{"formula": "Ti3Cu4", "sg": "I4/mmm", "xc": "r2SCAN", "a-axis lattice constant [Å]": 3.115, "cell parameter along the c axis [Å]": 19.84, "ρ [g/cm³]": 6.864, "mean nearest-neighbor separation [Å]": 2.576, "minimum distance from Cu to its nearest neighbors [Å]": 2.537, "longest Cu bond length in the first coordination shell [Å]": 3.115, "experimental value": "a = 3.126 Å (Ti3Cu4 type)"}
{"formula": "BiCoY6Sb", "sg": "P-6, #174", "xc": "r2SCAN", "a-axis lattice constant [Å]": 8.312, "cell parameter along the c axis [Å]": 4.118, "ρ [g/cm³]": 6.220, "mean nearest-neighbor separation [Å]": 3.059, "minimum distance from Sb to its nearest neighbors [Å]": 3.236, "longest Sb bond length in the first coordination shell [Å]": 3.264}
{"formula": "MgZrAu2", "sg": "P63/mmc", "xc": "r2SCAN+SOC", "DOS within ~0.2 eV of E_F [states/eV per atom]": 0.403}
{"formula": "Bi4Cu3La3", "sg": "I-43d, #220", "xc": "HSEsol", "calculated minimum vertical gap between the valence and conduction bands [eV]": 0.59, "calculated band gap including spin-orbit coupling [eV]": 0.25, "ρ [g/cm³]": 9.71, "decomposition energy ΔE_d (compound minus competing phases) [meV atom⁻¹]": -37}
{"formula": "As2SO6", "sg": "P2_12_12, #18", "xc": "r2SCAN+rVV10", "volume [Å³ per atom]": 13.9, "experimental value": "volume 14.12 Å³/atom (diffraction)"}
{"formula": "DyPm2K3Se6", "sg": "C2/m, #12", "xc": "HSE06", "remark": "4f levels left out", "calculated minimum vertical gap between the valence and conduction bands [eV]": 3.13}
{"formula": "Mo2CaO4", "sg": "Fd-3m, #227", "xc": "PBEsol+U", "max. polar LO freq. [cm^-1]": 617}
{"formula": "CdPb2O2BrCl", "sg": "Cm, #8", "xc": "r2SCAN+rVV10", "energy above the ground-state hull [meV atom⁻¹]": 2, "cohesive energy per atom [eV/atom]": 3.64, "ρ [g/cm³]": 7.22, "energy of formation including the spin-orbit interaction [eV/atom]": -1.273}
{"formula": "MoW3Ta3", "sg": "Cm, #8", "xc": "LAK", "DOS within ~0.4 eV of E_F [states/eV per atom]": 0.631}
{"formula": "Cu3Ni", "sg": "Cmmm, #65", "xc": "r2SCAN", "density of electronic states at ε_F [per eV per atom]": 0.45}
{"formula": "NiCo2", "sg": "Cmcm, #63", "xc": "PBEsol", "resistivity at 300 K with current parallel to a [μΩ·cm]": 2.2, "electrical resistivity along the c axis at 300 K [μΩ·cm]": 3.2}
{"formula": "Sn12La3Ca", "sg": "P4/mmm, #123", "xc": "r2SCAN", "volume [Å³ per atom]": 27.4}
{"formula": "MoNaCl6", "sg": "R-3, #148", "xc": "PBEsol+SOC", "DOS within ~0.2 eV of E_F [states/eV per atom]": 0.661, "maximum atom-resolved spin moment [Bohr magnetons]": 0.827, "maximum magnitude of the site-projected orbital moment [Bohr magnetons]": 0.153}
{"formula": "In2PtLi", "sg": "Fm-3m, #225", "xc": "PBEsol", "DOS within ~0.2 eV of E_F [states/eV per atom]": 0.251, "mean Fermi velocity ⟨v_F⟩ [10⁵ m/s]": 10.83, "Drude ħω_p (rms average over x, y and z) [eV]": 6.963, "orientationally averaged ρλ figure of merit [10⁻¹⁶ Ω m²]": 11.86}
{"formula": "Bi4Au3Sm3", "sg": "I-43d, #220", "xc": "HSE06", "remark": "4f levels left out", "calculated energy gap [eV]": 0.73}
{"formula": "SrCl6F2", "sg": "P-1", "xc": "r2SCAN+rVV10", "volume [Å³ per atom]": 24.2}
{"formula": "YLa3O6", "sg": "Ia-3, #206", "case": "La–Y antisite pair, charge: 0", "xc": "r2SCAN", "total energy change on exchanging the positions of two nearby atoms [eV]": -0.10}
{"formula": "cubic CaO(100) covered by tetragonal XeIF7(001)", "xc": "r2SCAN+rVV10", "W_sep [J/m2]": 0.156, "minimum interfacial distance [Å]": 2.66, "interface dipole barrier [eV]": 1.97}
{"formula": "MgZrN2", "sg": "I41/amd", "case": "interstitial N, in the growth that favours it most", "xc": "r2SCAN with HSE06 band edges", "remark": "further charges may be stable", "defect formation energy at mid-gap [eV]": 4.20}
{"formula": "Ti3Se2Te4", "sg": "P-3m1, #164", "xc": "r2SCAN+D3(BJ)", "volume [Å³ per atom]": 25.1}
{"formula": "NaPmBr4", "sg": "P2/m", "xc": "r2SCAN+rVV10", "remark": "4f levels left out", "calculated energy gap [eV]": 3.50}
{"formula": "Ca5Si2N6", "sg": "C2/m, #12", "case": "holes in the valence band", "xc": "HSE06 with spin–orbit coupling", "Seebeck coefficient S at T = 300 K and doping concentration 1e+18 cm⁻³ [μV K⁻¹]": 622, "Seebeck coefficient S at T = 300 K and doping concentration 1e+19 cm⁻³ [μV K⁻¹]": 424, "Seebeck coefficient S at T = 300 K and doping concentration 1e+20 cm⁻³ [μV K⁻¹]": 231, "Seebeck coefficient S at T = 300 K and doping concentration 1e+21 cm⁻³ [μV K⁻¹]": 75}
{"formula": "PuAgBa2O6", "sg": "C2/m, #12", "xc": "r2SCAN+U", "energy above the ground-state hull [meV atom⁻¹]": 0.0, "ρ [g/cm³]": 7.50}
{"formula": "Sr2Ca5Cd2Se3S6", "sg": "P-3m1", "case": "(01-16) surface", "xc": "r2SCAN+rVV10", "surface IP [eV]": 4.38}
{"formula": "ordered Hf0.5Zr0.5O2", "sg": "Pc, #7", "case": "complex of hafnium-site scandium and zirconium-site yttrium, atomically ordered alloy", "xc": "PBE0", "ε(0/-2) − E_v [eV]": 1.44}
{"formula": "Au10Cu2La", "sg": "Fmmm, #69", "xc": "r2SCAN", "5d orbital population per Au atom (occupied states)": 9.7, "centroid of the occupied Au 5d PDOS (E_F = 0) [eV]": -4.47}
{"formula": "HfTiV2Ge2", "sg": "I4mm", "case": "Ta substituting for V, 1 in 10", "xc": "r2SCAN+SOC", "DOS within ~0.4 eV of E_F [states/eV per atom]": 0.547}
{"formula": "SnBiSbO6", "sg": "P-31c, #163", "xc": "r2SCAN", "remark": "without LO-TO splitting", "ω_max(Γ) [cm^-1]": 664}
{"formula": "Cd2HgTe2Se", "sg": "Cmc2_1, #36", "xc": "r2SCAN with spin–orbit coupling", "remark": "The undoped crystal's own electrons and holes change the coefficient by 10 μV/K or more up to 10¹⁸ per cm³ at 600 K and up to 10¹⁹ at 900 K, and the second set's often at heavier doping and lower temperature too. Those values, of which some even have their sign reversed, hang on the gap, and on giving electrons and holes the same relaxation time. r2SCAN usually makes a gap too narrow. HSE06 gives these bands a gap of 0.78 eV", "intrinsic c-axis thermopower at 300 K [μV K⁻¹]": -657, "intrinsic c-axis thermopower at 600 K [μV K⁻¹]": -323, "intrinsic c-axis thermopower at 900 K [μV K⁻¹]": -220}
{"formula": "Cr2Ru2O11", "sg": "R-3c", "xc": "r2SCAN+U+rVV10", "ρ [g/cm³]": 4.17, "decomposition energy ΔE_d (compound minus competing phases) [meV atom⁻¹]": 69}
{"formula": "Nb6Mn3O11", "sg": "P-3m1, #164", "xc": "r2SCAN", "ΔH_f [eV/atom]": -2.37}
{"formula": "Ca3SbBO3", "sg": "P6_3/mmc, #194", "case": "self-localized hole", "xc": "r2SCAN", "polaron binding energy [eV]": 0.22}